DFT results

Calculations on Na₂SnZrSe₃S (#6) with SevenNet-l3i5 (machine-learned potential) yield a formation energy from the elements of -1.08 eV per atom.
With PBEsol, we obtain for Na₃AsS₄ (#31) a formation energy from the elements of -0.72 eV per atom.
With r2SCAN, we obtain for ZnBe₂S₃ (#43) a formation energy from the elements of -1.12 eV per atom.
Calculations on BaLaCuS₃ (#63) with r2SCAN yield a formation energy from the elements of -2.01 eV per atom.
Calculations on Sc2MgIn3 (Cmmm) with r2SCAN yield a formation energy from the elements of -0.44 eV per atom.
With revTPSS, we obtain for Cu₂C₂N₂SeS (#6) (superlattice with a 3 + 3 repeat) (remark: doubtful: it includes the strain energy of another functional's geometry) a formation energy from the elements of 0.29 eV per atom.
With PET-OMat-S (machine-learned potential), we obtain for ScIrCoSi (#216) a formation energy from the elements of -0.68 eV per atom.
Calculations on In6NP4As (R3) with r2SCAN yield a formation energy from the elements of -0.27 eV per atom.
With r2SCAN+SOC, we obtain for Pd₄Ag₂ZnCd (#123) a formation energy from the elements of -0.31 eV per atom.
Calculations on Ta₃Ti₃Ge₂ (#148) (superlattice with a 2 + 2 repeat) with PBEsol yield a formation energy from the elements of -0.33 eV per atom.
Calculations on Ce2Ni3PtSi4 (P-4m2) with r2SCAN yield a formation energy from the elements of -0.91 eV per atom.
Calculations on SrMoF₆ (#148) with PBEsol yield a formation energy from the elements of -3.01 eV per atom.
Calculations on SrReO₄F (#12) with r2SCAN yield a formation energy from the elements of -2.55 eV per atom.
Calculations on K₅LiBi₂ (#194) with r2SCAN+rVV10 yield a formation energy from the elements of -0.51 eV per atom.
With PET-OMAD-S (machine-learned potential), we obtain for NbPtGa (#189) a formation energy from the elements of -0.55 eV per atom.
With r2SCAN+rVV10, we obtain for TlCaTeBr (#160) a formation energy from the elements of -1.44 eV per atom.
Calculations on MgWS4 (P2/c) with LDA yield a formation energy from the elements of -0.76 eV per atom.
Calculations on Tl₂Hg₃S₄ (#15) with HSE06, corrected for spin-orbit coupling yield a formation energy from the elements of -0.27 eV per atom.
With r2SCAN+rVV10, we obtain for CsBSe₃ (#9) a formation energy from the elements of -0.70 eV per atom.
With SevenNet-l3i5 (machine-learned potential), we obtain for HfTa₂TiN₂ (#6) a formation energy from the elements of -1.11 eV per atom.
With MACE-MPA-0 (machine-learned potential), we obtain for FeCo2Ir2ZnGa2 (P4mm) a formation energy from the elements of -0.24 eV per atom.
Calculations on Ca₂CeTaN₄ (#10) with r2SCAN yield a formation energy from the elements of -1.46 eV per atom.
With r2SCAN, we obtain for Ti₅Ga₆ (#71) a formation energy from the elements of -0.42 eV per atom.
Calculations on AuZn₂Bi (#123) with r2SCAN+rVV10 yield a formation energy from the elements of 0.10 eV per atom.
Calculations on rock-salt ZrN (#225) with r2SCAN yield a formation energy from the elements of -1.94 eV per atom. In experiments on it, the formation enthalpy is -365.3 kJ/mol, or -1.893 eV/atom (298 K, NIST-JANAF thermochemical tables).
With r2SCAN+rVV10, we obtain for Cs₂SiAs₂ (#72) a formation energy from the elements of -0.63 eV per atom.
With r2SCAN, we obtain for ScCo₃GeC (#191) a formation energy from the elements of -0.29 eV per atom.
With SOGGA, we obtain for Mg₂CdHgTe₄ (#6) a formation energy from the elements of -0.44 eV per atom.
With PBEsol, we obtain for TiMn₂ (#194) a formation energy from the elements of -0.27 eV per atom. When it is measured, the formation enthalpy is -86.75 kJ/mol (298 K, drop calorimetry).
With r2SCAN+U, we obtain for K₂VF₅ (#71) a formation energy from the elements of -3.19 eV per atom.
With r2SCAN, we obtain for La₃RhPd (#14) a formation energy from the elements of -0.68 eV per atom.
Calculations on antiperovskite Er₃TlC with PBEsol yield a formation energy from the elements of -0.55 eV per atom.